Simulation summary

BaY2TiO6 [P21]
functional: HSE06
calculated band-gap energy: 5.18 eV

CsInH4 [I41/amd]
functional: HSE06
calculated band-gap energy: 4.85 eV

PbHfO3 [R3c], start: r²SCAN
functional: GW (G0W0@r²SCAN)
calculated band-gap energy: 4.44 eV
observed: PbHfO3 (perovskite, Pbam): band gap = 3.4 eV (optical measurement)

LiGaH4 [I-4]
functional: HSE06
calculated band-gap energy: 6.02 eV

scheelite ZrGeO4
functional: HSE06
calculated band-gap energy: 5.78 eV

rhombohedral K2Sn2O3
functional: HSE06
calculated band-gap energy: 1.73 eV

La3CuHfS7 [P63]
functional: HSE06
calculated band-gap energy: 0.00 eV

Ge3N4 [I-43d]
functional: r2SCAN
calculated band-gap energy: 2.39 eV

rock-salt InN [Fm-3m], on the lattice of HfN
functional: PBE
calculated band-gap energy: 0.58 eV
observed: unstrained InN (phase not stated): band gap = 0.7 eV (approximate, revised value)

La3WN5 [I4/mcm]
functional: HSE06
calculated band-gap energy: 1.57 eV

Ta12O7 [Cmmm], non-spin-polarized
functional: PBE
calculated band-gap energy: 0.00 eV

KNb3O4F2 [C2], no spin
functional: r2SCAN
calculated band-gap energy: 1.39 eV

cubic CsSrBr3
functional: HSE06
calculated band-gap energy: 5.44 eV

perovskite KZnF3, pressurized to 3 GPa
functional: PBE+D3(BJ)
calculated band-gap energy: 4.27 eV

Ba2TiSnO6 [Fm-3m]
functional: HSE06
calculated band-gap energy: 4.49 eV

YIO4 [P2/c]
functional: HSE06
calculated band-gap energy: 3.37 eV

Mn2Ga5 [P4/mbm]
functional: PBE
calculated band-gap energy: 0.00 eV

griceite (LiF), pressurized to 5 GPa
functional: PBE0
calculated band-gap energy: 12.92 eV
observed: LiF (Fm-3m) at ambient pressure: band gap = 13.6 eV (direct, at zone centre)

LiCuS [P4/nmm]
functional: HSEsol
calculated band-gap energy: 2.33 eV
observed: LiCuS (phase not stated): optical gap = 2.0 eV (indirect transition assumed, sputtered film, optical transmission and reflection)

SnBiSbS4 [I-4m2], pressurized to 3 GPa
functional: HSE06
calculated band-gap energy: 0.00 eV

CsKSnI6 [R3]
functional: HSE06
calculated band-gap energy: 1.09 eV

YBr [P-3m1], sheet, 2 layers
functional: r²SCAN+D3(BJ)
calculated band-gap energy: 0.00 eV

Hg3In2Te5Br2 [Amm2]
functional: r²SCAN+rVV10
calculated band-gap energy: 0.66 eV

Sr3Bi2Co2O9 [Imm2]
functional: r2SCAN
calculated band-gap energy: 0.00 eV